{"formula": "Ba4NiFe3O12", "sg": "R-3m, #166", "xc": "r²SCAN+U", "cell volume per atom [Å^3/atom]": 13}
{"formula": "Rb3InOS2", "sg": "C2/m", "xc": "r²SCAN+rVV10", "cell volume per atom [Å^3/atom]": 29}
{"formula": "TlBa3In2O3", "sg": "Pmma, #51", "xc": "r²SCAN", "cell volume per atom [Å^3/atom]": 24}
{"formula": "Ga2GeSe", "sg": "I-42d, #122", "xc": "r²SCAN", "cell volume per atom [Å^3/atom]": 24}
{"formula": "NaVCl6", "sg": "R-3, #148", "xc": "DFT-LDA", "remark": "doubtful: it relaxed to a cell whose proportions differ from the given one's by over 8%", "cell volume per atom [Å^3/atom]": 22}
{"formula": "Sn6SiO8", "sg": "F-43m, #216", "xc": "r²SCANh", "cell volume per atom [Å^3/atom]": 18, "expt.": "Sn6SiO8 (P63mc): volume 18.77 Å³/atom (diffraction)"}
{"formula": "Rb2LiSb", "sg": "Cmcm, #63", "xc": "r²SCAN+rVV10", "cell volume per atom [Å^3/atom]": 39}
{"formula": "BeCdSn2As4", "sg": "I-42m, #121", "xc": "r²SCAN+rVV10", "cell volume per atom [Å^3/atom]": 25}
{"formula": "Ho4CoCd", "sg": "F-43m", "xc": "r²SCAN", "cell volume per atom [Å^3/atom]": 24}
{"formula": "C18H4Br4N4S4", "sg": "P-1", "xc": "PET-OMat-S+D3(BJ) (machine-learned potential)", "cell volume per atom [Å^3/atom]": 14}
{"formula": "wurtzite ZnO", "case": "-1% biaxial strain in the (10-10) plane", "xc": "DFT-LDA", "cell volume per atom [Å^3/atom]": 11, "expt.": "unstrained ZnO (P63mc): volume 11.90 Å³/atom (293 K, diffraction)"}
{"formula": "SrRhF6", "sg": "R-3, #148", "xc": "SevenNet-l3i5 (machine-learned potential)", "cell volume per atom [Å^3/atom]": 17}
{"formula": "Zn11Sn3Ge4Sb2Te10", "sg": "I-4m2, #119", "xc": "r²SCAN+rVV10", "cell volume per atom [Å^3/atom]": 28}
{"formula": "Sc4TeS2", "sg": "Cmcm", "case": "+1.5% biaxial strain in the (010) plane", "xc": "SevenNet-0 (machine-learned potential)", "cell volume per atom [Å^3/atom]": 21}
{"formula": "Na23Nb8O32", "sg": "Cm, #8", "xc": "r²SCAN", "cell volume per atom [Å^3/atom]": 12}
{"formula": "Ir2PdZn3", "sg": "Cmmm, #65", "xc": "SevenNet-0 (machine-learned potential)", "cell volume per atom [Å^3/atom]": 14}
{"formula": "ZrTeHBr", "sg": "R3m, #160", "xc": "r²SCAN+D3(BJ)-ATM+SOC", "cell volume per atom [Å^3/atom]": 21}
{"formula": "Ba3WN3", "sg": "Cmcm, #63", "xc": "GGA-PBEsol", "cell volume per atom [Å^3/atom]": 22}
{"formula": "Cd4SnS5", "sg": "Imm2", "xc": "r²SCAN", "cell volume per atom [Å^3/atom]": 27}
{"formula": "LiAlS3O6Cl4", "sg": "Pnma", "xc": "r²SCAN+rVV10", "cell volume per atom [Å^3/atom]": 20, "expt.": "volume 21.41 Å³/atom (diffraction)"}
{"formula": "SnSi2Se6", "sg": "C2/c, #15", "xc": "r²SCAN+rVV10", "cell volume per atom [Å^3/atom]": 27}
{"formula": "Ga2B5N6P", "sg": "R3m", "xc": "r²SCAN+SOC", "cell volume per atom [Å^3/atom]": 8}
{"formula": "KGaGe", "sg": "P-6m2, #187", "xc": "r²SCAN", "cell volume per atom [Å^3/atom]": 28}
{"formula": "CrB-type NiB", "xc": "HSE", "cell volume per atom [Å^3/atom]": 8, "expt.": "volume 8.02 Å³/atom (diffraction)"}